* AgBa2Si3 (space group Fddd, #70): r2SCAN bulk over shear modulus 1.40, longitudinal sound speed 4.71 km/s, transverse sound speed 2.85 km/s, mean sound speed 3.15 km/s, Debye temperature 314 K, minimum lattice thermal conductivity 0.65 W/(m K)
* Mo2Si (space group P-31m, #162): PBEsol density of states within about 0.2 eV of the Fermi level 0.453 states/eV per atom
* La5Sn2Te2 (space group Cmce, #64), (100) surface: r2SCAN (remark: on (100), O next to La, H to La and Sn) barrier to splitting adsorbed H2O in r2SCAN 0.30 eV, transition-state energy for splitting H2O in r2SCAN -0.467 eV
* ClO8Pr3Si2 (space group C2/c, #15): r2SCAN hole mass (at 19° from the normal to the ab plane) 3.0 m_e, hole mass (along b) 4.4 m_e, hole mass (at 19° from a) 10 m_e
* MoNb3W4 (space group P4/mmm, #123), -3% uniaxial strain along [110]: vdW-DF-C09 density of states within about 0.2 eV of the Fermi level 0.481 states/eV per atom
* Zn2Si2SbAs3 (space group C2), Tb on Zn's site: r2SCAN with HSE06 band edges emission width at 300 K (hole capture at charge 0) 0.30 eV
* H5Na2Rh (space group Pnma, #62): r2SCAN + spin-orbit coupling valence spin splitting 0.00 meV, valence spin splitting coefficient α 0.00 eV Å, conduction spin splitting 0.00 meV, conduction spin splitting coefficient α 0.00 eV Å
* AlGa3P4 (space group I-42m, #121), Cr_Ga defect, site 2a at 0 0 0: r2SCAN with HSE06 band edges transition level above valence band (+1/0) 0.64 eV, transition level below conduction band (+1/0) 1.65 eV, transition level above valence band (0/-1) 1.35 eV, transition level below conduction band (0/-1) 0.94 eV, transition level above valence band (-1/-2) 2.09 eV, transition level below conduction band (-1/-2) 0.19 eV
* AlInSb2 (space group R3m, #160): r2SCAN+rVV10 highest mode slope 6.5 cm-1/GPa, highest mode Gruneisen parameter 1.07, least Gruneisen parameter of modes from 50 cm-1 0.8, bulk modulus 51 GPa
* orthorhombic SbZn (space group Pbca, #61): r2SCAN0 computed band gap 1.40 eV; vs measured: band gap = 0.5 eV (orthorhombic, indirect)
* CdHgS2 (space group P-4m2, #115), V_Cd^0 defect, Cd-rich: r2SCAN+rVV10 defect formation energy 3.47 eV
* Mn3Sn2 (space group Pnma, #62), -2.25% biaxial strain in the (001) plane, other dimensions held: PBEsol density of states within about 0.4 eV of the Fermi level 0.985 states/eV per atom, spin polarisation near the Fermi level 4.25 %, largest spin moment on one atom 2.205 μB, energy relative to the unstrained cell 15.79 meV/atom, mean in-plane stress, positive in tension -7.466 GPa; vs measured: unstrained Mn3Sn2 (Pnma): ordered moment = 3 μB (powder, for Mn, neutron diffraction at low temperature)